DFT results

Task: estimate the RPBE result for rhombohedral FeF3 (remark: not the ground state).
Answer: largest local spin magnetic moment μ_spin 4.245 μB
In experiments on FeF3 (R-3c), the ordered moment is 4.45 μB (rhombohedral, for Fe, neutron diffraction).

Task: estimate the r2SCAN+rVV10 result for O3-type NaCrS2 (remark: the magnetic order is undecided).
Answer: site magnetic moment (max.) 2.81 μB, saturation magnetization 0.50 T and magnetic energy difference ΔE = E_other − E_FM (lowest-energy other order) 0.0 meV per magnetic atom
In the lab, it shows an ordered moment of 2.48 μB (for Cr, powder neutron diffraction).

Q: What does r²SCAN give for LiBeBO3 (Cc)?
A: The crystal density is 2.63 g/cm^3, the decomposition energy (negative if stable) is 40 meV/atom and the E_coh is 6.01 eV per atom.

Q: What does PET-OMat-S (machine-learned potential) give for wurtzite InN (P63mc) (biaxial ε_∥ = -0.8%, (0001) plane)?
A: The atomic volume is 15.9 Å³/atom.
Measurements on unstrained InN (P63mc) find a volume of 15.39 Å³/atom (diffraction).

Q: What does r²SCAN give for Rb2BaTa2O7 (I4/mmm) (remark: without LO-TO splitting)?
A: The highest optical phonon frequency at Γ is 807 cm-1.

Task: estimate the r²SCAN result for rhombohedral BaTiO3 (R3m) (remark: without LO-TO splitting).
Answer: highest optical phonon frequency at Γ 541 cm-1
As measured, it has a highest zone-centre phonon of 522 cm⁻¹ (single crystal, Raman scattering).

Task: estimate the r²SCAN result for ReBeB2 (P-6m2).
Answer: crystal density 10.02 g/cm^3, E_coh 6.13 eV per atom and total DOS at the Fermi energy 0.28 per eV per atom

Task: estimate the r²SCAN result for Li2Th(CN2)3 (P63/mcm).
Answer: ion-clamped dielectric constant (r²SCAN) 3.82

Task: estimate the r²SCAN result for CaMgSi2O6 (P1).
Answer: calculated E_g^dir 5.45 eV

Task: estimate the r2SCAN+U result for NaFeF6 (P42nm).
Answer: calculated E_g^dir 2.74 eV

Task: estimate the GFN1-xTB (tight binding) result for In4P3Sb (P-43m).
Answer: lowest ω_opt(Γ) (< 0 if imaginary) 22.95 cm-1

Q: What does GGA-PBEsol give for AgAl3 (P-6m2)?
A: The atomic volume is 16.3 Å³/atom.

Q: What does rigid-ion Morse (force field) give for Sn2GeSiO8 (I-4)?
A: The elastic modulus C11 is 297.0 GPa, the elastic modulus C12 is 321.1 GPa, the elastic modulus C13 is 83.32 GPa, the elastic modulus C33 is 161.4 GPa and the elastic modulus C44 is 30.87 GPa.

Task: estimate the r2SCAN+D4 result for BN (Immm).
Answer: static relative permittivity 7.1
In experiments on BN (hexagonal, P63/mmc), the static permittivity is 4 (ceramic, 298 K, at 1 MHz).

Q: What does r2SCAN with spin-orbit coupling give for KZnP (P63/mmc)?
A: The r2SCAN spin splitting at the valence band maximum is 0.000 meV, the α_R (VBM, r2SCAN) is 0.00 eV Å, the r2SCAN spin splitting at the conduction band minimum is 0.000 meV, the r2SCAN Rashba coefficient α_R at the CBM is 0.00 eV Å and the valley splitting energy at the top of the valence band with the r2SCAN meta-GGA is 0.000 meV.

Q: What does GW (G0W0@PBEsol) give for zinc-blende SiGe?
A: The calculated min. direct gap is 2.554 eV.

Task: estimate the r2SCAN+rVV10 result for AgHg2InTe4 (I-42m).
Answer: crystal density 6.91 g/cm^3, decomposition energy (negative if stable) 1 meV/atom and E_coh 2.41 eV per atom

Q: What does r²SCAN give for CuMn7O12 (Im-3)?
A: The site magnetic moment (max.) is 3.32 μB, the saturation magnetization is 1.57 T, the abs(P(E_F)) is 100 % and the magnetic energy difference ΔE = E_other − E_FM (lowest-energy other order) is 61 meV per magnetic atom.

Task: estimate the r²SCAN result for fluorite-type NiSi2.
Answer: ρ_ph(300 K) along the best-conducting direction (r2SCAN) 11.69 uOhm cm, maximum-to-minimum directional resistivity ratio from the r²SCAN functional 1, r2SCAN electron-phonon resistivity at 77 K in the Ziman approximation 1.43 uOhm cm, relative temperature coefficient of the electron-phonon resistivity, d(ln ρ)/dT, at 300 K 0.39 % per K, Drude mean free time of electrons at 300 K from the r2SCAN functional 14.6 fs and plasma energy ħω_p (r2SCAN) 5.36 eV
When it is measured, the plasma energy is 4.6 eV (Drude fit to optical constants).

Task: estimate the r²SCAN result for RbIr2P2 (I4/mmm).
Answer: room-temperature resistivity 22.4 uOhm cm

Q: What does r²SCAN give for Li3CaMnN3 (R-3)?
A: The atomic volume is 10.8 Å³/atom.

Q: What does r²SCAN give for Na2Pd3O4 (Immm)?
A: The net spin moment is 0.00 μ_B/atom.

Task: estimate the r²SCAN result for AsH3 (R3m).
Answer: atomic volume 19.1 Å³/atom

Task: estimate the PW91 result for diamond-cubic Ge.
Answer: atomic volume 23.9 Å³/atom
Experiment gives it a volume of 22.64 Å³/atom (298 K, diffraction).

Q: What does PBEsol, quasi-harmonic to first order give for SmB2C2 (P4/mbm)?
A: The α_L (directional mean, 300 K, PBEsol) is 5.8 ×10⁻⁶ K⁻¹, the PBEsol linear CTE along a at 300 K is 1.3 ×10⁻⁶ K⁻¹, the b-axis coefficient of thermal expansion α_b at 300 K calculated with PBEsol is 1.3 ×10⁻⁶ K⁻¹ and the CTE ∥ c at 300 K (PBEsol) is 14.9 ×10⁻⁶ K⁻¹.

Task: estimate the r2SCAN+rVV10 result for orthorhombic perovskite CsSrCl3.
Answer: crystal density 3.13 g/cm^3 and E_coh 4.03 eV per atom

Q: What does r2SCAN+U give for MgFe2O4 (R3m)?
A: The crystal density is 4.45 g/cm^3 and the decomposition energy (negative if stable) is 31 meV/atom.
In experiments on MgFe2O4 (cubic, Fd-3m), the density is 4.5 g/cm³.

Task: estimate the LDA result for Ga3PAs2 (I-4m2).
Answer: calculated min. direct gap 0.750 eV

Q: What does GGA-PBEsol give for cuprite (Cu2O)?
A: The atomic volume is 12.6 Å³/atom.
Experimentally, Cu2O (Pn-3m) has a volume of 12.96 Å³/atom (diffraction).

Q: What does r²SCAN give for K3MgIrH6 (P312)?
A: The crystal density is 2.07 g/cm^3, the decomposition energy (negative if stable) is 89 meV/atom, the E_coh is 2.65 eV per atom and the total DOS at the Fermi energy is 0.16 per eV per atom.

Q: What does GGA-PBE give for zinc-blende AlP (F-43m) (-2% uniaxial deformation along [001]) (remark: doubtful: the result may have an error that comes from the set-up or the analysis)?
A: The electron band mass is 0.35 mₑ.

Task: estimate the PBEsol+D3(BJ) result for selenium-site iodine (I_Se) (site 1 of 3) in In3GaTeSe3 (P3m1) (1/12 substitution).
Answer: calculated energy separation between the highest filled and lowest empty states 0.000 eV